Computed values

1. cubic calcium iridium arsenide (CaIrAs) in P213: r²SCAN magnetic moment per atom 0.0 μB per atom
2. orthorhombic kappa-Ga2O3: HSE calculated E_gap 4.3 eV [experiment: band gap 4.9 eV (κ)]
3. tetragonal potassium copper iron selenide (KCuFeSe2) in I-4m2: r²SCAN maximum local magnetic moment 3.18 Bohr magnetons, magnetic polarization J 0.00 T, energy of the lowest non-ferromagnetic order relative to the ferromagnetic state -26 meV per magnetic atom
4. LiBGeS4 in I-4: PET-OMat-S+D3(BJ) (machine-learned potential) (remark: without LO-TO splitting) ω_max(Γ) 666 1/cm
5. orthorhombic ordered W0.5Mo0.5O3 in Pmc21, compare: mixture: RPBE V_0 (RPBE) 16.59 Å^3/atom, ΔE_f (RPBE) -1.891 eV per atom
6. orthorhombic thallium vanadium oxide (Tl5VO4) in Pmn21: r²SCAN max. atomic spin moment m_s 0.000 Bohr magnetons
7. cubic ordered Zr0.5Ti0.5Hg0.5Zn0.5 in F-43m: r²SCAN magnetic moment per atom 0.0 μB per atom
8. orthorhombic AuSbTe in Pca21: r²SCAN volume per atom 30 Å^3/atom
9. orthorhombic chromium nickel boride (CrNi3B5) in Cmcm: r²SCAN maximum local magnetic moment 1.70 Bohr magnetons, magnetic polarization J 0.00 T, modulus of the electron spin polarization P(E_F) 0.0 %, energy of the lowest non-ferromagnetic order relative to the ferromagnetic state -80 meV per magnetic atom
10. rock-salt SrS in Fm-3m, pressure: 6 GPa: GW (G₀W₀@PBE) calculated E_gap 3.6 eV [experiment: SrS (Fm-3m) at ambient pressure: band gap 4.32 eV (an indirect gap, at an unstated temperature)]
11. rock-salt NaCl in Fm-3m: MACE-MPA-0 (machine-learned potential) volume per atom 23 Å^3/atom [experiment: volume 22.43 Å³/atom (298 K, diffraction)]
12. wurtzite BeS in P63mc: GGA-PBEsol B_0 97 GPa [experiment: BeS (F-43m): bulk modulus 105 GPa]
13. trigonal Zr2CH2 in P-3m1: r2SCAN+rVV10 volume per atom 11 Å^3/atom
14. cubic Al2Sn intermetallic in Fm-3m: r2SCAN+D3(BJ)-ATM (remark: without LO-TO splitting) ω_max(Γ) 188 1/cm
15. orthorhombic WNb2 intermetallic in Fmmm, constrained to the WMo2 lattice: GGA-PBEsol (remark: without LO-TO splitting) ω_max(Γ) 251 1/cm
16. SnGeS2 in Pmc21, sheet, 4 layers: LDA calculated minimum direct band gap 0.645 eV
17. GeSiO4 in Pmn21, (100) surface, 7.0 Å film: PBE0@PBE surface electron affinity (EA) 5.1 eV
18. tetragonal ordered Ga0.5Al0.5P in P-4m2, biaxially strained by +1.2% in the (110) plane: GFN1-xTB (tight binding) strain energy per atom 1.953 meV/atom, half-trace of the in-plane stress tensor (compression negative) 1.192 GPa
19. orthorhombic vanadium iron arsenide (VFeAs2) in Pmn21, double counting: fixed, kelvin: 600: PBEsol+DMFT at 600 K with a fixed double counting, paramagnetic energy gap from paramagnetic DMFT 0.0 eV, m*/m_band (DMFT) 2.3, DMFT Sommerfeld coefficient per mole of formula units 29.2 mJ/(mol K²), largest long-lived local moment along one axis in paramagnetic DMFT 1.2 Bohr magnetons, max. local √⟨m_z²⟩ (DMFT) 2.04 Bohr magnetons
20. Sb2O3 in Pccn: an optimally tuned hybrid (PBE-based) tuned SR EXX fraction 23.0 %, quadratic spread of the Wannier function used to tune the functional 1.00 Å²
21. orthorhombic PbSeO3 in Pnma: GGA-PBE volume per atom 17 Å^3/atom [experiment: PbSeO3 (P21/m): volume 15.93 Å³/atom (diffraction)]
22. cubic ScN: WC D(E) averaged from about 0.2 eV below to about 0.2 eV above E_F 0.029 states/eV per atom
23. Ta2H in Cm: rev-vdW-DF2 volume per atom 13 Å^3/atom
24. CaHgO2 in R-3m, temperature: 300, bands: hse06, doping: 19: r2SCAN's bands fitted to HSE06's (with spin-orbit coupling) signed HSE06+SOC energy gap of the underlying bands (negative = overlap) 3.79 eV
25. hexagonal Be in P63/mmc, non-spin-polarized: GGA-PBE density 1.89 g/cm3, energy of cohesion 3.70 eV per atom, DOS at the Fermi level 0.06 per eV per atom [experiment: Be (hcp, P63/mmc): cohesive energy 3.32 eV per atom (0 K); Be (α, P63/mmc): density 1847.7 kg/m³ (298.15 K)]
26. tetragonal Cr2PdPt intermetallic in P4/mmm: GGA-PBE density 11.82 g/cm3, ΔE vs. competing phases 20 meV/atom, energy of cohesion 4.55 eV per atom, DOS at the Fermi level 0.89 per eV per atom
27. cristobalite-type BPO4 in I-4: DD-RSH-CAM calculated E_gap 12.4 eV
28. monoclinic sodium bismuth tin sulfide (NaBiSnS4) in P2/c: r²SCAN density 4.47 g/cm3, ΔE vs. competing phases 32 meV/atom, energy of cohesion 3.31 eV per atom
29. SnSb2Te4, two-dimensional (2D) nanosheet: HSE calculated largest gap near E_F 0.788 eV, calculated electronic gap between occupied and empty levels 0.788 eV
30. tetragonal Tl4GeO4 in I-4: G0W0 with spin-orbit coupling calculated E_gap 3.3 eV
31. Y(BH4)Br2 in I222, gap: G0W0, wavelength: 589, thickness: 500: r2SCAN+rVV10 with independent particles and G0W0's gap ion-clamped dielectric constant within the independent-particle approximation (IPA) 3.09
32. CsZnScSe3 in Cmcm: r²SCAN magnetic moment per atom 0.0 μB per atom